Calculated properties

According to PBEsol, fluorite-type cobalt disilicide in Fm-3m has a V/N of 12 A^3/atom. Experimentally, it has a volume of 12.87 Å³/atom (diffraction). According to PBE, LaNiIn4 in Cmcm has a highest spin moment of any atom of 0.000 μ_B.